First-principles data

MgIn6Sn5 (Cmmm) by r2SCAN meta-GGA => density of states at the Fermi level 0.45 per eV per atom
VCoGe (F-43m, No. 216) by r2SCAN meta-GGA => highest lattice vibrational frequency 378 1/cm, frequency of the uppermost LO branch as q → 0 378 1/cm, ⟨ωph⟩ 241 1/cm, first-moment Debye temperature 462 K, widest gap in the phonon density of states 0 1/cm, zero-point energy (ZPE) 44.8 meV/atom
SrSb₆S₈I₄ (P-1, No. 2) by r2SCAN+rVV10 => E_f -0.59 eV per atom
Rb₂SnCd₂Te₄ (C2/m, No. 12) by r2SCAN meta-GGA => volume per atom 36.9 Å³ per atom
Hg₃(AsO₄)Br (P2₁3, No. 198) by r2SCAN meta-GGA => ρ 8.79 g/cm³
(110)-oriented alpha-CaAlF₅ surface (C2/c, No. 15), top layer F, then F and F and, on the other side, top layer F, then F and Ca by r2SCAN meta-GGA => mean surface energy γ 0.85 J/m2, offset of occupied surface levels above the VB edge 1.81 eV, unoccupied surface-state position below the conduction band edge 0.55 eV, mean direction-averaged surface stress (tensile positive) -0.1 N/m
Cu₂HgSiSeS₂Te (Cm, No. 8), -1.5% strain along [100], no Poisson relaxation by r2SCAN meta-GGA => lowest ω_opt(Γ) (< 0 if imaginary) 18.86 1/cm
ZnGa₂GeN₄ (I-42m, No. 121), antimony dopant on a germanium site, atomic chemical potentials pinned by the products of host decomposition by r2SCAN with HSE06 band edges => formation energy for EF in the middle of the band gap 1.98 eV
C₁₃H₁₁ClN₂O₂ (P-1, No. 2) by r2SCAN+rVV10 => N 2p electron count per atom (filled states) 3.7, nitrogen 2p band centre (filled states only, valence band top at zero) -6.10 eV, Cl 3p electron count per atom (filled states) 5.1, chlorine 3p band centre (filled states only, valence band top at zero) -3.11 eV
SrAuAl₂ (Cmcm, No. 63) by r2SCAN meta-GGA => density of states at the Fermi level with spin-orbit coupling 0.51 per eV per atom
Sc₂FeGeC (P4/mmm, No. 123) by r2SCAN meta-GGA => density of states at the Fermi level 0.30 per eV per atom
ZrTi (Amm2), (011) surface, ending in Ti over Zr by r2SCAN meta-GGA => E_vac − EF 3.58 eV
Pt2Si (I4/mmm) by r2SCAN meta-GGA => ħω_p (intraband, unscreened) 7.42 eV, lowest principal unscreened plasma frequency 6.19 eV, energy of the lowest-lying plasmon 22.34 eV, −ε1/ε2 at 633 nm 0.36, solar absorptivity of the opaque material 33 %, T_lum (film thickness 10 nm) 27 %
LaPd₂P₂ (I4/mmm, No. 139) by r2SCAN meta-GGA => interband ε2 averaged over 800–2500 nm 17
eta-Mo₃Co₃C by r2SCAN meta-GGA => phonon free energy Fph(50 K) 45 meV/atom, phonon free energy Fph(100 K) 42 meV/atom, phonon free energy Fph(200 K) 28 meV/atom, phonon free energy Fph(600 K) -111 meV/atom, phonon free energy Fph(1000 K) -320 meV/atom
(001)-oriented TmPt₂Si₂ surface (I4/mmm, No. 139), top layer half a plane of Tm, then Si by r2SCAN meta-GGA => perpendicular relaxation of the outermost thulium atoms away from the slab's central plane -0.38 Å
Sb₂Se₂S (R3m, No. 160) by GW (G₀W₀@r2SCAN) => calculated band-gap energy 0.66 eV; vs measured: Sb2Se2S (alloy, Pnma): band gap = 1.25 eV (nanostructure, optical absorption)
GeSnSeTe (P6₃mc, No. 186) by HLE17 => calculated smallest direct gap 1.087 eV
Ni5Cu (P-6m2), +1.5% biaxial strain in the (0001) plane, other dimensions held by vdW-DF2 => magnetic moment per atom 0.43 Bohr magnetons per atom
Co2NbTe3 (P21/m) by r2SCAN+rVV10 => abs(m_spin) on Nb (SOC) 0.16 μB
LaRhF₆ (Fm-3m, No. 225) by r2SCAN shifted to the HSE06 gap => photon energy hν at the 10 per micron onset of direct absorption 6.54 eV, α_dir(589 nm) 0.00 per μm, photovoltaic efficiency limit of a 0.5 μm film from direct optical transitions 0.0 %
HfPdGa (P-62c, No. 190) by PBEsol + SOC => critical temperature for superconductivity with Coulomb parameter μ* = 0.10 1.1 K, critical temperature for superconductivity with Coulomb parameter μ* = 0.16 0.33 K
Pd2PtSb (F-43m) by r2SCAN meta-GGA => bare plasma frequency ωpl 7.12 eV, vF,rms 7.98 ×10⁵ m/s, resistivity–mean free path product (ρλ) 7.96 ×10⁻¹⁶ Ω m²
Mo₃Ga₈ (C2/m, No. 12) by r2SCAN meta-GGA => real part of the dielectric function at 633 nm 24, imaginary part of the relative permittivity at 633 nm 19
In₇P₄As₃ (R3m, No. 160), R3m configuration, 14% heteroatomic pairs by HSE06 hybrid DFT => E_f -0.34 eV per atom
Ca3Ag4Al2 (C2/m) by r2SCAN meta-GGA => principal EFG component Vzz at the Al site 2.20 ×10²¹ V/m², electric field gradient asymmetry η at the aluminum nucleus 0.59, Al quadrupolar coupling constant CQ (absolute value) 7.80 MHz, highest ν_NQR(Al) 2.21 MHz
Zn₄InAlAs₂Se₄ (C2, No. 5) by r2SCAN meta-GGA => ionisation energy of a hydrogen-like donor 13.8 meV, donor Bohr radius 48.5 Å, ε_static (point-charge screening) 10.7
PtRh₂Te₆ (P-31m, No. 162) by r2SCAN+rVV10 => Te 5p electron count per atom (filled states) 4.1, band center ε_5p − EF of occupied Te states -3.31 eV
GeCl₃ (R-3, No. 148) by GW (G₀W₀@HSE06) => photon energy at which the absorption coefficient reaches 10 μm⁻¹ 7.059 eV, Im(ñ) at 589 nm 0.000
K2MnS2 (Ibam), at 300 K by r2SCAN+rVV10 => cubic anharmonic force as a percentage of the harmonic force at classical thermal displacements 24, percent 4-phonon contribution to τ⁻¹ of heat-carrying phonons 11, 100 × κC/(κP + κC) 10
YbMnRhGe2 (I-4m2) by HSE06 hybrid DFT => calculated band-gap energy 0.00 eV
C4HBr2NO2 (P21/c) by r2SCAN+rVV10 => N quadrupolar coupling constant CQ (absolute value) 3.34 MHz, highest ν_NQR(N) 2.68 MHz